Simulation summary

compound & symmetry & case & theory & remark & result & measured \\
\hline
TiFe6Al6 & Immm & - & r2SCAN & - & average Bader volume per Ti atom 11.8 Å³; average Bader volume per Fe atom 17.5 Å³; average Bader volume per Al atom 9.6 Å³ & - \\
tetragonal Sc$_{4}$RuPd$_{3}$ & No. 123 & (110) surface plane, film thickness 6.8 Å & HSE06 & - & computed VBM–CBM gap 0.00 eV & - \\
orthorhombic Ni$_{8}$Ge$_{2}$Si & No. 71 & - & r2SCAN & - & ρλ product along the least favorable axis 21.4 ×10⁻¹⁶ Ω m² & - \\
monoclinic Ca$_{2}$Ir$_{2}$ZnGa$_{3}$ & No. 8 & - & r2SCAN & - & gallium 4p occupation number per atom 2.4; DOS-weighted average of E − E$_{F}$ over occupied Ga 4p states -3.05 eV & - \\
orthorhombic Sr$_{2}$CaH$_{6}$ & No. 62 & reaction: release_H2 & the RPA on a reaction (on r²SCAN's orbitals) & - & RPA decomposition energy per H$_{2}$ released 1.94 eV per molecule & - \\
monoclinic AgZn$_{8}$Ga$_{2}$ & No. 12 & - & r2SCAN & - & ratio of absorption cross-section to particle volume for a small sphere suspended in water at wavelengths of 400 to 700 nm 5.4 μm²/μm³; ratio of absorption cross-section to particle volume for a small sphere suspended in water at wavelengths of 700 to 1350 nm 1.9 μm²/μm³ & - \\
InAl2NSb2 & Cm & - & MS-B86bl & - & average DOS within approximately ±0.2 eV of the Fermi level 0.220 states/eV per atom & - \\
monoclinic ZnTiSiO$_{5}$ & No. 9 & - & HSE06 & - & computed VBM–CBM gap 4.80 eV & - \\
orthorhombic Li$_{5}$NBr$_{2}$ & No. 71 & conduction electrons & HSE06+SOC & - & maximum PF/τ at 600 K with a Seebeck coefficient of at least 100 μV/K in magnitude 6.9 ×10¹⁰ W/(m K² s); maximum PF/τ at 900 K with a Seebeck coefficient of at least 100 μV/K in magnitude 14 ×10¹⁰ W/(m K² s) & - \\
triclinic C$_{14}$H$_{12}$N$_{2}$O$_{4}$SZn & No. 2 & - & r²SCAN+rVV10 & - & electron effective mass at 4° from [110] 2.4 m₀; electron effective mass at 3° from [1$\bar{1}$0] 4.1 m₀ & - \\
LaMoN3 & R3c & - & r²SCAN+SOC & The undoped crystal's own electrons and holes change the coefficient by 10 μV/K or more up to 10¹⁸ per cm³ at 900 K, and the second set's often at heavier doping and lower temperature too. Those values hang on the gap, and on giving electrons and holes the same relaxation time. r2SCAN usually makes a gap too narrow. HSE06 gives these bands a gap of 1.91 eV & thermopower S (undoped, T = 900 K) -170 uV/K & - \\
orthorhombic Al$_{2}$SeO$_{6}$ & No. 58 & - & r2SCAN & - & electron effective mass along [010] 0.60 m₀; electron effective mass along [001] 0.71 m₀; electron effective mass along a 1.0 m₀ & - \\
orthorhombic PdTeSe & No. 31 & - & r2SCAN & metallic, and in good metals electrons carry most of the heat & electronic thermal conductivity LσT at 300 K (Wiedemann–Franz) 13 W/m-K; Pugh ratio (K/G) 5.01; speed of sound (longitudinal) 3.61 km/s; shear sound velocity 1.43 km/s; average sound velocity 1.62 km/s; T$_{Debye}$ 169 K; κ$_{min}$ 0.44 W/m-K & PdTeSe (alloy, CdI2-type 1T, Se/Te disordered, P-3m1): Debye temperature = 213 K (calorimetric, specific heat) \\
tetragonal LaCuGa$_{6}$ & No. 123 & - & PET-OMAD-S (machine-learned potential) & - & shear modulus (VRH average) 25.24 GPa; polycrystalline Young's modulus (Hill) 67.59 GPa; elastic stiffness constant C$_{11}$ 88.37 GPa; elastic stiffness constant C$_{12}$ 61.73 GPa; elastic stiffness constant C$_{13}$ 52.81 GPa; elastic stiffness constant C$_{33}$ 122.3 GPa & - \\
monoclinic Y$_{2}$Mn$_{3}$Sb$_{3}$O$_{14}$ & No. 12 & - & r²SCAN+U shifted to the HSE06 gap & - & n$_{∞}$ 1.95; high-frequency relative permittivity 3.79; RI at 589 nm 1.98; zero-frequency electronic birefringence Δn(0) 0.057; birefringence (λ = 589 nm) 0.064; Abbe's number 33 & - \\
hexagonal MgTi$_{5}$ & No. 187 & - & r2SCAN & elastically unstable & calculated density 4.05 g/cm3 & - \\
rhombohedral Li$_{4}$SrP$_{2}$ & No. 166 & - & r²SCAN shifted to the HSE06 gap & - & computed offset of the absorption onset above the band gap 1.07 eV; photon energy at which the direct absorption coefficient reaches 10 μm⁻¹ 2.82 eV; coefficient of direct absorption for 589 nm light 0.00 per μm; η$_{max}$ of an ideal 0.5 μm thick solar cell (direct transitions only) 4.9 % & - \\
orthorhombic NiSO$_{4}$ (nickel(II) sulfate) & No. 62 & - & r²SCAN+U & - & calculated density 3.89 g/cm3; signed distance to the hull of all other phases (positive above) 8 meV per atom & NiSO4 (orthorhombic (I), Cmcm): density = 4.01 g/cm³ (X-ray density, X-ray diffraction) \\
orthorhombic RhPd$_{3}$As$_{2}$ & No. 72 & - & r2SCAN & - & width of the hyperbolic frequency range 0.00 eV; average imaginary part of the interband relative permittivity (800–2500 nm) 24 & - \\
La3PtCu3 & Imm2 & - & r2SCAN & - & La 5d partial density of states at the Fermi level per eV per La atom 1.27; La 4f partial density of states at the Fermi level per eV per La atom 0.11; Pt 5d partial density of states at the Fermi level per eV per Pt atom 0.14; Cu 3d partial density of states at the Fermi level per eV per Cu atom 0.085 & - \\
monoclinic HfSi$_{2}$O$_{6}$ & No. 15 & p-type carriers & r²SCAN+SOC & - & 900 K Seebeck coefficient when doped to 1e+18 carriers per cubic centimeter 829 uV/K; 900 K Seebeck coefficient when doped to 1e+19 carriers per cubic centimeter 630 uV/K; 900 K Seebeck coefficient when doped to 1e+20 carriers per cubic centimeter 432 uV/K; 900 K Seebeck coefficient when doped to 1e+21 carriers per cubic centimeter 235 uV/K & - \\
triclinic CsPt(SO$_{4}$)$_{2}$ & No. 2 & - & HSE06 & - & computed VBM–CBM gap 1.73 eV & - \\
AlN (aluminum nitride) & - & vacancy-mediated Mg diffusion on the Al sublattice, 4- charge state & CCSD(T) embedded in RPA+ & The guest and the vacancy have formal charges of one sign, so they may repel, and be kept together only by the definition; this method missed its lab check & E$_{mig}$ (within the (0 0 1) plane) 2.36 eV & - \\
trigonal TiV$_{2}$Rh$_{9}$ & No. 164 & - & PBEsol & - & average DOS within approximately ±0.4 eV of the Fermi level 0.704 states/eV per atom & - \\
orthorhombic Au$_{2}$GeSb & No. 59 & - & MGGAC & - & computed VBM–CBM gap 0.00 eV & - \\
LaRhN & P42/mmc & - & r2SCAN & - & average imaginary part of the interband relative permittivity (800–2500 nm) 22 & - \\
Na(ClO2)F2 & Cmcm & - & r2SCAN & - & electron DOS mass m$_{de}$ 13 m₀; effective density of states at the conduction band edge at 300 K 1.1e+21 cm⁻³; energy difference between the first and second conduction bands 0.00 eV; hole effective mass m$_{h}$* 2.8 m₀; m$_{dh}$* 12 m₀; effective density of states for holes at T = 300 K 9.9e+20 cm⁻³ & - \\
VGa2Al & I-4m2 & - & r2SCAN & - & bulk modulus 133 GPa & - \\
orthorhombic RbF (rubidium fluoride) & No. 63 & - & r2SCAN & - & computed VBM–CBM gap 6.82 eV & RbF (rock salt, Fm-3m): band gap = 10.3 eV (mostly low-temperature values) \\
Heusler Ru$_{2}$TiSi & - & - & r2SCAN & - & dominant Raman mode frequency 266 cm^-1; average electronic contribution to the dielectric constant 25.67 & - \\
monoclinic BaNi$_{3}$O$_{6}$ & No. 12 & temperature: 300 & Boltzmann equation in r²SCAN & without scattering by spins & directionally averaged lattice thermal conductivity κ$_{L}$ at 300 K from the r2SCAN phonon BTE 13.61 W/m-K; r2SCAN phonon thermal conductivity κ$_{ph}$ in the direction of poorest heat conduction at 300 K 5.25 W/m-K; lattice thermal conductivity anisotropy κ$_{max}$/κ$_{min}$ at 300 K (r2SCAN) 3.6 & - \\
TlSe-type InGaSe2 & I4/mcm & neutral Se vacancy, Se-rich & r²SCAN+rVV10 & Another defect let the crystal relax to a form that is 35 meV per atom lower, so the crystal is unstable at 0 K & formation energy without structural relaxation 3.13 eV & - \\